Simulation summary

Formula & Space group & System & measured & Theory & Remark & Result \\
\hline
LiGaS2 (lithium gallium disulfide) & No. 115 & - & - & PBEsol+D3(BJ) & - & formation energy -1.1 eV atom⁻¹ \\
CaYIn & P63/mmc & - & - & r2SCAN & - & EFG tensor eigenvalue Vzz for In 3.24 ×10²¹ V/m²; EFG asymmetry parameter η at the In site 0.00; absolute value of eQV_zz/h at the indium nucleus 60.5 MHz; highest pure quadrupole resonance frequency of indium 10.1 MHz \\
Mn3InSb5 & No. 191 & - & - & r2SCAN & - & Mn 3d PDOS at EF (states/eV/Mn atom) 0.57; In 5s PDOS at EF (states/eV/In atom) 0.026; In 5p PDOS at EF (states/eV/In atom) 0.31; Sb 5s PDOS at EF (states/eV/Sb atom) 0.029; Sb 5p PDOS at EF (states/eV/Sb atom) 0.37 \\
Pd5AuCu2 & No. 139 & - & - & HSE12s & - & density of electronic states g(E) within roughly 0.2 eV on either side of the Fermi level 0.555 states/eV per atom \\
Nb5Si3 (pentaniobium trisilicide) & No. 140 & - & - & isotropic Eliashberg theory in r2SCAN & - & Tc (isotropic Migdal–Eliashberg) 1.4 K \\
SrFe2(PO4)2 & No. 14 & - & - & r2SCAN+U & - & minimum phosphorus–oxygen bond distance d_min 1.53 Å; minimum iron–oxygen bond distance d_min 2.03 Å; minimum strontium–oxygen bond distance d_min 2.47 Å \\
MnRhIr3 & No. 8 & - & - & r2SCAN & - & total DOS at the Fermi energy calculated with SOC 0.82 per eV per atom; cohesive energy per atom with spin-orbit coupling (SOC) 5.72 eV atom⁻¹ \\
L12 LuPt3 & Pm-3m & - & volume = 16.33 Å³/atom (diffraction) & r2SCAN0 & - & cell volume per atom 16 Å³/atom \\
amorphous silicon calcium oxynitride (Si0.68Ca0.32O0.547N0.755) & - & - & - & r2SCAN+rVV10 & a learned potential made the glass & harmonic vibrational heat capacity per unit mass at 500 K 0.909 J/g·K; harmonic vibrational heat capacity per unit mass at 600 K 0.963 J/g·K \\
BaPbUCoO6 & No. 129 & - & - & PBEsol & - & formation energy -2.3 eV atom⁻¹ \\
Rb2SrPaSe4 & P2/m & - & - & r2SCAN+rVV10 shifted to the HSE06 gap & - & n∞ 2.09; electronic part of the relative permittivity (εel) 4.37; refractive index at a wavelength of 589 nm 2.18; long-wavelength Δn 0.104; double refraction for 589 nm light 0.131; photon energy hν at the 1 per micron onset of direct absorption 2.64 eV \\
EuAl2Se4 & No. 66 & - & - & HSE06 & - & computed band gap 3.1 eV \\
Rb4ZnSb2 & No. 166 & at 300 K & - & r2SCAN+rVV10 & - & phonon thermal conductivity 0.78 W m⁻¹ K⁻¹; kL (no isotope scattering) 0.78 W m⁻¹ K⁻¹; phonon thermal conductivity for a grain size of 100 nm 0.62 W m⁻¹ K⁻¹; lattice thermal diffusivity αL 0.88 mm²/s; CV/V 0.88 MJ/(m³ K); anharmonic phonon line width in % of frequency (heat-capacity-weighted average) 4.2 \\
Nb6FeRh & No. 200 & Nb_Rh^× center, 32-atom cell, from the pure elements & - & r2SCAN & - & formation energy 1.8 eV \\
Cu5Ag & Pmmm & - & - & r2SCAN & - & L* value 86; a* 1; b* 8; CIELAB chroma C* 8 \\
CsWH2F8 & No. 2 & - & - & r2SCAN+U & - & effective electron mass at 15° to the a direction 16 m_0; electron effective mass at 17° from the normal to the ac plane 38 m_0 \\
Sr2SnSe3 & No. 15 & - & - & r2SCAN+rVV10 & - & formation energy relative to the convex hull 34 meV/atom; cohesive energy 4.29 eV atom⁻¹; density 4.96 g/cm³; ΔHf (incl. SOC) -1.712 eV atom⁻¹ \\
YMgZr2Ir4 & No. 166 & - & - & r2SCAN & - & Y 4d PDOS at EF (states/eV/Y atom) 0.15; Zr 4d PDOS at EF (states/eV/Zr atom) 0.31; Ir 5d PDOS at EF (states/eV/Ir atom) 0.44 \\
FePt6Pd & No. 123 & - & - & PBEsol & - & formation energy -0.1 eV atom⁻¹ \\
Na3Sc2PuS6 & No. 12 & - & - & r2SCAN & - & Pu-site μ_spin magnitude (incl. SOC) 4.50 μB \\
YCu2Sn2 & No. 129 & -1% biaxial strain in the (001) plane & - & MACE-MPA-0 (machine-learned potential) & - & energy difference ΔE with respect to the unstrained lattice 1.155 meV/atom; ⟨σ∥⟩ (tension positive) -0.905 GPa \\
K3NaAl4Ge12Si7 & No. 218 & temperature: 300 & - & Boltzmann equation in PET-MAD, on a structure that the potential relaxed and DFT didn't & - & orientationally averaged κph at T = 300 K from the BTE with MLIP force constants 3.51 W m⁻¹ K⁻¹; lattice thermal conductivity along the most conductive direction at 300 K from the Boltzmann transport equation with a machine-learned potential 3.51 W m⁻¹ K⁻¹; smallest eigenvalue of κ_lat (ML potential, phonon BTE, T = 300 K) 3.51 W m⁻¹ K⁻¹; lattice thermal conductivity anisotropy ratio κ_max/κ_min at 300 K (BTE, machine-learned potential) 1.00; isotopically pure mean κL at 300 K (MLIP, BTE) 3.58 W m⁻¹ K⁻¹; average phonon linewidth as a percentage of frequency at 300 K from a BTE calculation with a machine learning potential (MLP) 1.49 % \\
Zn8Ge4Si4SbP15 & P1 & (01-1) surface & - & r2SCAN & may be polar & E_surf 1.0 J/m^2 \\
CuAl(001)/ThOS(001) interface & - & - & - & r2SCAN+rVV10 with HSE06 band edges & this method failed a lab check: a barrier's change between two metals on one substrate & Schottky barrier Φn -0.168 eV; Schottky barrier Φp 2.02 eV \\